DFT results

At the r²SCAN with spin–orbit coupling level, valence-band holes in Zr3Sn2S8 (C2/m) (remark: The undoped crystal's own electrons and holes change the coefficient by 10 μV/K or more up to 10¹⁸ per cm³ at 600 K and up to 10¹⁹ at 900 K, and the second set's often at heavier doping and lower temperature too. Those values hang on the gap, and on giving electrons and holes the same relaxation time. r2SCAN usually makes a gap too narrow. HSE06 gives these bands a gap of 1.03 eV) shows a thermopower at 300 K for a doping level of 1e+18 cm⁻³ of 500 uV/K, a thermopower at 300 K for a doping level of 1e+19 cm⁻³ of 305 uV/K, a thermopower at 300 K for a doping level of 1e+20 cm⁻³ of 128 uV/K and a thermopower at 300 K for a doping level of 1e+21 cm⁻³ of 47 uV/K.
According to r²SCAN, CaY2Al9 (R-3m) has an interband part of Im ε(ω) at a photon energy of 0.5 eV of 128, an interband part of Im ε(ω) at a photon energy of 0.75 eV of 76, an interband part of Im ε(ω) at a photon energy of 1 eV of 55, an interband part of Im ε(ω) at a photon energy of 1.25 eV of 47, an interband part of Im ε(ω) at a photon energy of 1.5 eV of 40 and an interband part of Im ε(ω) at a photon energy of 2 eV of 25.
At the HSE06 level, MgFeSi2O6 (C2/c) shows a calculated smallest valence-to-conduction band separation at the same k-point of 3.48 eV.
According to r²SCAN, La2Au4ZnGa3 (P-4m2) has an average QTAIM charge of La of 1.66 e, an average QTAIM charge of Au of -1.12 e, an average QTAIM charge of Zn of 0.25 e and an average QTAIM charge of Ga of 0.30 e.
At the PET-OMAD-S (machine-learned potential) level, La3RuSi (Pm-3m) shows a bulk modulus B of 53 GPa.
According to r²SCAN+U, NiTi4(PO4)6 (R-3) has a one-dimensional rms displacement of Ni atoms at 298 K of 0.080 Å, a one-dimensional rms displacement of Ti atoms at 298 K of 0.066 Å, a one-dimensional rms displacement of P atoms at 298 K of 0.067 Å and a one-dimensional rms displacement of O atoms at 298 K of 0.097 Å.
According to HSE06+D3, Cd3Zn2TeSe4 (P1) has a cell volume per atom of 26 Å³/atom.
According to r²SCAN+U, CuCr2PaO8 (I-4m2) has a formation energy of -2.2 eV/atom.
At the r²SCAN shifted to the HSE06 gap level, CaEr2S4 (Pnma) shows an index of refraction for a-polarized light (589 nm) of 2.49, a refractive index along the b axis at 589 nm of 2.52 and a refractive index nc at 589 nm of 2.43.
At the r²SCAN level, V2Co3Ga3 (Immm) shows a volume dependence of the magnetic moment, ∂ln m/∂ln V of 6.54 and a bulk modulus of 160 GPa.
At the r²SCAN+U level, Mg2CrTa2O8 (P-1) shows an elastic constant C11 of 277 GPa, an elastic constant C12 of 99.1 GPa, an elastic constant C13 of 92.3 GPa, an elastic constant C22 of 215 GPa, an elastic constant C23 of 85.5 GPa and an elastic constant C33 of 205 GPa.
According to CCSD(T) embedded in RPA+, diffusion of interstitial Hf in zinc-blende ZnS (4+ charge state) (remark: In r2SCAN a form with the displaced host atom further from the guest, or the host further rearranged, lies up to 0.3 eV below the lowest compact form; this method missed its lab check) has a 3D migration barrier of 0.86 eV.
According to LDA+SOC, SnReS4 (C2/m) (P = 4 GPa) has a DOS near EF (about ±0.2 eV) of 0.617 states/eV per atom and a largest on-site spin moment of 0.000 μ_B.
According to PBEsol, Mg2Pt2ZnIn (P-4m2) has a cell volume per atom of 20 Å³/atom.
According to r²SCAN, Sr2CoAuN (P4/mmm) has a DOS at EF of 0.43 per eV per atom.
According to r²SCAN+rVV10 with HSE06 band edges, S vacancy in K5AgO2S (P4/mmm) (remark: further charges may be stable) has a ZPL (e⁻ capture at q = +2) of 1.72 eV, a reorganisation energy λ for electron capture by a centre of charge +2 of 0.61 eV, a mean phonon energy ħω for electron capture at q = +2 of 19 meV, a lower limit of the Huang-Rhys parameter for electron capture at q = +2 of 31.9, a classical barrier for electron capture by multiphonon emission at a center of charge +2 of 0.50 eV and a PL peak position for radiative electron capture by the +2 charge state of 1.10 eV.
At the r²SCAN level, CdPb4Te2Se3 (Cm) (remark: doubtful) shows a harmonic average of the effective mass of holes over crystal directions of 0.353 m_e.
At the HSEsol level, MgZnO2 (C2/m) shows a calculated VBM–CBM gap of 3.9 eV. In experiments on MgZnO2 (alloy, P63mc), the band gap is 4.5 eV (film).
According to r²SCAN, Co2Ir (C2/m) has a cell volume per atom of 12 Å³/atom.
At the r²SCAN level, Ca4PdO6 (R-3c) (T = 600 K) shows a lattice thermal conductivity κL of an individual 100 nm crystallite along the a axis of 1.8 W/m·K, a b-axis lattice thermal conductivity of a single 100 nm grain of 1.8 W/m·K and a grain-interior phonon thermal conductivity parallel to c at 100 nm grain size of 2.7 W/m·K.
At the r²SCAN level, La4NiSn8(001) (Pmm2) (outermost layer Sn, subsurface La) shows a work function of 3.6 eV.
At the r²SCAN level, YMn2Co2 (I4/mmm) (+0.5% biaxial strain in the (110) plane) (remark: doubtful) shows a calculated VBM–CBM gap of 0.0 eV.
According to BLYP, Ti2TaZrN4 (I4/mmm) has a cell volume per atom of 11 Å³/atom.
At the r²SCAN+rVV10 shifted to the HSE06 gap level, TlIn4Cl5 (I4/m) shows a static refractive index n(0) of 2.28, an electronic dielectric constant of 5.22, a refractive index at 589 nm of 2.62, a double refraction at long wavelengths of 0.005, a birefringence Δn at 589 nm of 0.020 and an E_onset (direct absorption, α = 1/μm) of 1.98 eV.